Crystal & Space group & System & lab value & Theory & Remark & Result \\
\hline
BaGa$_2$Si$_2$ (barium gallium silicide) & Cmcm & neutral $\mathrm{V_{Ga}}$ center, supercell of 30 atoms & - & DFT-HSE06 & - & density of states within about 0.4 eV of the Fermi energy 0.202 states/eV per atom \\
HgZnSe$_2$ (mercury zinc selenide) & I$\bar{4}$2d & - & - & r²SCAN+rVV10 & without LO-TO splitting & highest phonon wavenumber at q = 0 (without LO–TO splitting) 222 cm-1 \\
AlLiSe2 & Pna21 & - & - & AMSET without the carriers' screening of phonons (r²SCAN's bands fitted to HSE06's, with spin-orbit coupling) & - & ratio of POP to total scattering rate for electrons in the pristine crystal at T = 600 K 94 %; AMSET peak σS² along the most favourable axis divided by σS² along the least favourable axis at equal n-type doping and 600 K 2.6; n-type PF_max at 600 K (AMSET, best axis) 10.1 μW/(cm K²); σ (AMSET, n$_e$ = 10¹⁹ cm⁻³, T = 600 K) 43 S/cm; AMSET-calculated mobility at 600 K for an electron concentration of 10¹⁹ cm⁻³ 27 cm²/Vs \\
Hf$_2$(BO$_4$)(PO$_4$) & I$\bar{4}$ & - & - & DFT-r2SCAN & - & density 8.04 g/cm³; decomposition energy ΔE$_d$ (compound minus competing phases) 176 meV per atom; crystal binding energy relative to isolated atoms 6.76 eV/atom \\
MgTiNiIr intermetallic & F$\bar{4}$3m & - & - & DFT-r2SCAN & - & shortest Mg–Ir distance 2.64 angstrom; shortest Ti–Ni distance 2.64 angstrom \\
CoPdAs (cobalt palladium arsenide) & P4/nmm & - & - & DFT-r2SCAN & - & size of the As NMR quadrupolar coupling C$_Q$ 33.7 MHz; As NQR frequency ν$_{NQR}$ (highest line) 16.9 MHz \\
Ag$_{12}$Ga$_3$Sn intermetallic & P4/mmm & - & - & DFT-r2SCAN & - & DOS at E$_F$ with SOC 0.32 per eV per atom \\
Ba$_2$SnSbO$_6$(01$\bar{1}$2) surface & R3m & - & - & r²SCAN+rVV10 & - & surface energy σ 0.87 J/m² \\
CuSb2Xe4F20 & I-4 & - & - & r²SCAN+rVV10 & - & frequency of the highest phonon mode 671 cm-1; highest LO phonon frequency at Γ 671 cm-1; mean phonon frequency 259 cm-1; first-moment Debye temperature 497 K; largest gap in the vibrational density of states (VDOS) 60 cm-1; zero-point vibrational energy 48.2 meV per atom \\
rutile TiO2 & P42/mnm & - & volume 10.39 Å³/atom (300 K, diffraction) & revTPSS & - & average volume per atom 10.5 Å³ per atom \\
RbKBrI & P4/mmm & (110) surface, 13.8 Å film & - & DFT-PBEsol & - & surface energy σ 0.10 J/m² \\
C$_6$H$_6$O$_7$ & P2$_1$2$_1$2$_1$ & - & - & GW (G0W0 from r²SCAN) & - & computed electronic band gap 8.10 eV \\
wurtzite GaN & P63mc & Mg on Ga's site next to Sn on Ga's site & - & DFT-r2SCAN & - & energy of the lowest-lying structure found with net charge 0 and pair distance 4.5 Å, referenced to the closest pair 0.14 eV \\
PbMn$_2$F$_6$ (lead manganese fluoride) & P$\bar{3}$1m & AFM, alternating (11$\bar{2}$0) planes & - & PBEsol0 & doubtful: it includes the strain energy of another functional's geometry & energy difference ΔE with respect to the ferromagnetically initialised state 0.91 meV per Mn atom \\
Y$_2$NiTiO$_6$ (yttrium nickel titanium oxide) & P2$_1$/c & at a temperature of 300 K & - & r²SCAN+U & - & a-axis phonon thermal conductivity κ$_{ph}$ 5.3 W/(m K); κ$_{lat}$ (b axis) 5.3 W/(m K); LTC along the c-axis 5.2 W/(m K) \\
AgZnSH & R-3m & - & - & DFT-PBEsol & - & Debye characteristic temperature from elastic data 166.5 K \\